First-principles data

Crystal  Space group  Case  Functional  Remark  Result  experimental value
MAX-phase Ti2GaN  -  -  r2SCAN with the coupling to phonons  -  Sommerfeld constant γ from r2SCAN 5.03 mJ/(mol K²)  -
C6H12O6Re2S2  P-1  -  HSE06  -  calculated minimum direct energy gap 3.289 eV  -
Sr2CdSe3  Immm  -  MACE-MPA-0 (machine-learned potential)  -  wavenumber of the lowest-lying optical phonon at the Brillouin zone centre (negative if imaginary) -67.88 cm^-1  -
La3Mg2Ga4  C2/m  -  r²SCAN  -  interband ε_2 averaged over 800–2500 nm 28  -
MgZr5Co6  Immm  -  r²SCAN  -  Mg magnetic moment -0.06 Bohr magnetons  -
AuAlTe2  I-42d  -  HSE06  -  calculated E_g 1.14 eV  -
BaSe2Te  Cc  -  LDA  doubtful: it relaxed to a cell whose proportions differ from the given one's by over 8%  m_e* 0.52 mₑ  -
C18H14BrNO  P21  -  r2SCAN+rVV10  -  abs(C_Q) for N 3.80 MHz; highest N NQR frequency 2.98 MHz; principal component of the electric field gradient at the bromine site 74.1 ×10²¹ V/m²; EFG asymmetry parameter η at the Br site 0.15; abs(C_Q) for Br 553 MHz; highest Br NQR frequency 278 MHz  -
Be4H7F  Pmn21  -  r²SCAN  -  m*_h,∥c 1.5 mₑ; hole effective mass along the b axis 2.5 mₑ; m_h* (∥ a) 8.4 mₑ  -
Mn6CoOs2  C2/m  -  r²SCAN  -  enthalpy of formation -0.07 eV/atom  -
Mg2RhAg  P4/mmm  -  r²SCAN  -  elastic stiffness constant C11 144 GPa; elastic stiffness constant C12 72.0 GPa; elastic stiffness constant C13 76.0 GPa; elastic stiffness constant C33 98.7 GPa; elastic stiffness constant C44 61.0 GPa; elastic stiffness constant C66 67.0 GPa  -
Cu2O3  Fdd2  V_{Cu} defect, reservoirs: phases into which the host would decompose  r2SCAN with HSE06 band edges  -  defect formation energy at the valence band maximum (q = +2) 0.89 eV; defect formation energy at the valence band maximum (q = +1) 0.75 eV  -
Y3Mg3IrCuAg  P-6  -  r²SCAN  -  worst-axis ρ_0λ 24.6 ×10⁻¹⁶ Ω m²  -
Ga2O3  -  Cr migration by the interstitial mechanism, β-phase, charge +3, unpaired electrons: 3  HSE06  In r2SCAN a form with the displaced host atom further from the guest, or the host further rearranged, lies up to 0.3 eV below the lowest compact form; By the program's test, r2SCAN's top is a crossing of two electronic states, and not a smooth saddle; this method missed its lab check  migration energy barrier in the [0 0 1] direction 1.37 eV  -
HgIrCl6  C2  -  r2SCAN+rVV10  -  Ir magnetic moment 0.46 Bohr magnetons  -
Y2ZnSb  Amm2  -  r2SCAN-L  -  calculated E_g 0.00 eV  -
Zr6CAs  R-3  -  HSE06  -  calculated E_g 0.00 eV  -
Mg4MnSe5  I-4  -  r2SCAN+rVV10  -  modulus of rigidity 16.5 GPa; modulus of elasticity in tension 44.7 GPa; Poisson's ratio (μ) 0.36; ρ 3.52 g cm⁻³; bulk modulus under hydrostatic loading 51.8 GPa; universal anisotropy 1.2  -
TaMnSi2  Pnma  -  r²SCAN  -  ρ 9.18 g cm⁻³; ΔE vs. competing phases 23 meV atom⁻¹; crystal binding energy relative to isolated atoms 5.58 eV/atom; D(E_F) 0.45 per eV per atom  -
Y2RuPd  P4/mmm  -  r²SCAN  -  plasma frequency 3.65 eV; √⟨v_F²⟩ 5.34 ×10⁵ m/s; ρ·λ 21.5 ×10⁻¹⁶ Ω m²; ω_p,min 2.60 eV; maximum plasma frequency 5.14 eV; product of resistivity and electron mean free path along the most favourable axis 10.8 ×10⁻¹⁶ Ω m²  -
orthorhombic V3B4(001)/rhombohedral NaYS2(0001)  -  -  r2SCAN+rVV10  this method failed a lab check: work of separation  work of interfacial separation 0.370 J m⁻²  -
Ba4BiPO  I4mm  -  r2SCAN with spin–orbit coupling  The undoped crystal's own electrons and holes change the coefficient by 10 μV/K or more up to 10¹⁸ per cm³ at 600 K and up to 10¹⁹ at 900 K, and the second set's often at heavier doping and lower temperature too. Those values hang on the gap, and on giving electrons and holes the same relaxation time. r2SCAN usually makes a gap too narrow. HSE06 gives these bands a gap of 0.69 eV  S (undoped, 300 K) -43 uV/K; S (undoped, 600 K) -43 uV/K; S (undoped, 900 K) -51 uV/K  -
CoPdO4  Imm2  -  r2SCAN+U  -  magnetization M 0.50 μB/atom  -
MgMnPt2  P4/mmm  -  r²SCAN  -  real part of the dielectric function at 633 nm -4.6; imaginary part of the dielectric constant at a wavelength of 633 nm 16  -
GeAsSbTe glass (atomic ratio Ge:As:Sb:Te = 44:6:20:30)  -  -  r2SCAN+rVV10  a learned potential made the glass  mass density 5.62 g cm⁻³  -
Se  R-3  at 1.5 GPa  PET-OMat-S+D3(BJ) (machine-learned potential)  -  volume per atom 24.3 Å³/atom  Se (R-3) at ambient pressure: volume = 27.51 Å³/atom (diffraction)
In5Ga3Te4Se4  Cm  sheet, 1 layer  r2SCAN+D3(BJ)-ATM  -  energy of cleavage 0.26 J m⁻²  -
FeRh6Pd  P4/mmm  -  r²SCAN  -  DOS at E_F 1.30 per eV per atom  -
PtSeS  R-3m  -  r2SCAN+rVV10  -  calculated logarithmic volume derivative of the minimum direct bandgap 3.44 eV; bulk modulus under hydrostatic loading 27.3 GPa  -
ScInAl2N4  R3m  -  PET-OMat-S (machine-learned potential)  -  wavenumber of the lowest-lying optical phonon at the Brillouin zone centre (negative if imaginary) 115.1 cm^-1  -
Ba4SrAu2O8  I4/mmm  -  r2SCAN with spin–orbit coupling  -  intrinsic σ/τ along the a axis at 900 K 0.00055 ×10¹⁸ per Ω m s; intrinsic electrical conductivity in the c direction divided by the relaxation time at 900 K 0.00013 ×10¹⁸ per Ω m s  -
Ca6AsP2N  P21/c  -  r²SCAN  -  conduction-band density-of-states effective mass 0.43 mₑ; N_C (300 K) 7.1e+18 per cm³; splitting between the lowest and second-lowest conduction bands 0.00 eV; effective mass of a hole (m*_h) 2.7 mₑ; hole DOS mass m_dh 3.7 mₑ; effective density of states in the valence band at 300 K 1.8e+20 per cm³  -